{"compound": "Al-Ba-B-O glass (cation ratio Al:Ba:B = 55:35:10)", "method": "r2SCAN+rVV10", "remark": "a learned potential made the glass; this method failed its lab check; its conductivities tend to be low", "Allen-Feldman thermal conductivity at 100 K [W/m-K]": 0.325, "Allen-Feldman thermal conductivity at 150 K [W/m-K]": 0.437, "Allen-Feldman thermal conductivity at 200 K [W/m-K]": 0.515, "Allen-Feldman thermal conductivity at 250 K [W/m-K]": 0.570, "Allen-Feldman thermal conductivity at 400 K [W/m-K]": 0.659, "Allen-Feldman thermal conductivity at 500 K [W/m-K]": 0.688}
{"compound": "Gd₂TeS₂", "space_group": "#164", "method": "r2SCAN+rVV10", "Gd root mean square displacement (1D RMSD) at 0 K [Å]": 0.036, "Te root mean square displacement (1D RMSD) at 0 K [Å]": 0.039, "S root mean square displacement (1D RMSD) at 0 K [Å]": 0.050}
{"compound": "IrSeCl", "space_group": "#156", "method": "r2SCAN+rVV10", "average atomic basin volume of iridium from Bader analysis [Å3]": 17.0, "average atomic basin volume of selenium from Bader analysis [Å3]": 23.1, "average atomic basin volume of chlorine from Bader analysis [Å3]": 23.1}
{"compound": "BiTiS₂", "space_group": "#13", "method": "r2SCAN meta-GGA", "elastic constant C44 [GPa]": 38.8, "elastic constant C55 [GPa]": 17.2, "elastic constant C66 [GPa]": 7.6, "elastic constant C15 [GPa]": 24.5, "elastic constant C25 [GPa]": -2.4, "elastic constant C35 [GPa]": -15.6}
{"compound": "zinc-blende CdSe", "space_group": "F-43m", "method": "HSE06 hybrid DFT", "stiffness matrix element C33 [GPa]": 63.1, "stiffness matrix element C44 [GPa]": 23.8, "stiffness matrix element C66 [GPa]": 23.8}
{"compound": "Mg2ZnCd2HgTe6", "space_group": "Cm", "method": "PET-OMat-S+D3(BJ) (machine-learned potential)", "atomic volume [Å³ per atom]": 33.1}
{"compound": "monoclinic HfZrO₄(001) [ferroelectric hafnia (100)]/scheelite-type HfGeO₄(001)", "method": "r2SCAN+rVV10", "interface separation energy [J m-2]": 3.20, "minimum distance across the interface d_min [Å]": 2.13, "interface dipole [eV]": 0.199}
{"compound": "BiTiSe₂", "space_group": "#15", "method": "r2SCAN meta-GGA", "elastic constant C44 [GPa]": 31.8, "elastic constant C55 [GPa]": 8.0, "elastic constant C66 [GPa]": 5.5, "elastic constant C15 [GPa]": 11.0, "elastic constant C25 [GPa]": 2.3, "elastic constant C35 [GPa]": -2.9}
{"compound": "LaYRu₂Ge₂Si₄", "space_group": "#38", "method": "SevenNet-l3i5 (machine-learned potential)", "lowest zone-center optical phonon frequency (negative if imaginary) [cm-1]": 49.05}
{"compound": "Tl3Cd2I7", "space_group": "Pbam", "method": "r2SCAN meta-GGA", "r2SCAN gap without SOC [eV]": 2.00}
{"compound": "V₂MnPd₉", "space_group": "#123", "method": "r2SCAN meta-GGA", "remark": "metallic, and in good metals electrons carry most of the heat", "B/G ratio": 2.51, "longitudinal sound velocity v_L [km s⁻¹]": 5.04, "transverse speed of sound [km s⁻¹]": 2.57, "mean sound velocity v_m [km s⁻¹]": 2.88, "Debye temperature [K]": 350, "κ_L,min [W/m-K]": 0.94}
{"compound": "monoclinic ZrO2", "space_group": "P21/c", "system": "Al on Zr's site next to La on Zr's site", "method": "HSE06 hybrid DFT", "remark": "the host may rearrange around Al_Zr–La_Zr(0); shallow levels aren't counted", "highest stable q [e]": 0}
{"compound": "LiSiB", "space_group": "#216", "method": "r2SCAN meta-GGA", "G-modulus [GPa]": 143, "Young's modulus of elasticity [GPa]": 308}
{"compound": "Ba₃Ta₂O₈", "space_group": "#166", "method": "r2SCAN meta-GGA", "atomic volume [Å³ per atom]": 17.5}
{"compound": "L12 ScAl₃", "space_group": "#221", "system": "Mo in dilute solid solution", "method": "r2SCAN meta-GGA", "remark": "it replaces Sc; with a chemical potential of -1.92 eV for the replaced atom", "enthalpy of solution from the pure element [eV]": -0.34}
{"compound": "TaRh₂", "space_group": "#194", "system": "neutral vacant rhodium site (11-fold site), 36 atoms/cell", "method": "r2SCAN+SOC", "near-Fermi-level density of states (DOS, window half-width ≈ 0.4 eV) [states/eV per atom]": 0.657}
{"compound": "Hf-Si-Al-O glass (cation ratio Hf:Si:Al = 44:35:21)", "method": "r2SCAN+rVV10", "remark": "a learned potential made the glass", "Cahill-Pohl minimum thermal conductivity at 300 K [W/m-K]": 0.97, "high-temperature k_min from the Cahill model [W/m-K]": 1.1, "longitudinal acoustic (LA) sound velocity v_LA [km s⁻¹]": 5.15, "transverse sound speed c_T [km s⁻¹]": 2.78}
{"compound": "Ba₄Te₂I₃", "space_group": "#164", "method": "r2SCAN meta-GGA", "ΔH_f [eV/atom]": -1.97}
{"compound": "Ti₁₆SiC₈As₇", "space_group": "#187", "method": "r2SCAN meta-GGA", "atomic volume [Å³ per atom]": 13.2}
{"compound": "cubic ZnSe(110)/cubic GaAs(110)", "measured": "the interface of GaAs with ZnSe: conduction band offset 0.05 eV (in size, crystalline ZnSe on GaAs(100), photoemission)", "method": "r2SCAN+rVV10 with HSE06 band edges", "remark": "this method missed its lab check", "conduction band step from GaAs to ZnSe [eV]": 0.02}
{"compound": "ScSbSe₃", "space_group": "#160", "system": "promethium-for-antimony substitution", "method": "r2SCAN+rVV10 with HSE06 band edges", "remark": "further charges may be stable; 4f levels left out", "transition level ε(0/2-) measured from the VBM [eV]": 0.72, "transition level ε(0/2-) measured down from the CBM [eV]": 0.52, "transition level ε(2-/4-) measured from the VBM [eV]": 0.88, "transition level ε(2-/4-) measured down from the CBM [eV]": 0.36}
{"compound": "HfTiCu₄", "space_group": "#65", "method": "r2SCAN meta-GGA", "Hf 5d PDOS at E_F (states/eV/Hf atom)": 0.42, "Ti 3d PDOS at E_F (states/eV/Ti atom)": 0.70, "Cu 3d PDOS at E_F (states/eV/Cu atom)": 0.044}
{"compound": "CoPd", "space_group": "Cmcm", "system": "(010) surface, ending in Pd over Co", "method": "r2SCAN meta-GGA", "m_loc of the uppermost Pd sites [μB]": 0.34, "m_loc of the uppermost Co sites [μB]": 2.16}
{"compound": "CrCl₃", "space_group": "#221", "measured": "CrCl3 (rhombohedral low-temperature phase, R-3): saturation moment per atom 0.75 μB (in a saturating field, 2 K, magnetization)", "method": "DFT (PBEsol)", "remark": "not the ground state", "net magnetization [μB/atom]": 0.75}
{"compound": "ZrPt2Se6", "space_group": "C2/m", "method": "r2SCAN+D3(BJ)", "theoretical density [g/cm³]": 7.553, "avg. NN distance r_NN [Å]": 2.535, "cell parameter a [Å]": 12.33, "lattice constant b [Å]": 3.726, "unit cell dimension c [Å]": 10.29, "lattice parameter β (conventional cell) [°]": 117.2}
{"compound": "LaMnInS3", "space_group": "P21/m", "method": "r2SCAN+rVV10", "energy above hull (E_hull) [meV per atom]": 66, "E_coh per atom [eV/atom]": 4.74, "theoretical density [g/cm³]": 4.54}
{"compound": "BaAl₂S₄", "space_group": "#97", "system": "calculated at 600 K", "method": "r2SCAN+rVV10", "cutoff frequency for 50% of the phonon heat transport [cm-1]": 83, "cutoff frequency for 90% of the phonon heat transport [cm-1]": 268}
{"compound": "Ba₈PdSn₂", "space_group": "#12", "method": "r2SCAN meta-GGA", "net magnetization [μB/atom]": 0.08}
{"compound": "LuH₂O₂Cl", "space_group": "#11", "system": "(010) surface plane, thickness t = 3.5 Å", "method": "DFT (PBEsol)", "surface formation energy [J m-2]": 0.36}
{"compound": "V₂WFe", "space_group": "#51", "method": "r2SCAN meta-GGA", "ε″ (interband, 3 eV)": 22, "ε″ (interband, 5 eV)": 13}
{"compound": "Y₂Mg", "space_group": "#63", "method": "r2SCAN meta-GGA", "ratio of absorption cross-section to particle volume for a small sphere suspended in water at wavelengths of 400 to 700 nm [μm²/μm³]": 19, "ratio of absorption cross-section to particle volume for a small sphere suspended in water at wavelengths of 700 to 1350 nm [μm²/μm³]": 6.5}
{"compound": "ZrTiTe₃", "space_group": "#11", "system": "(010) surface plane, thickness t = 5.7 Å", "method": "r2SCAN meta-GGA", "surface electron affinity χ [eV]": 4.69}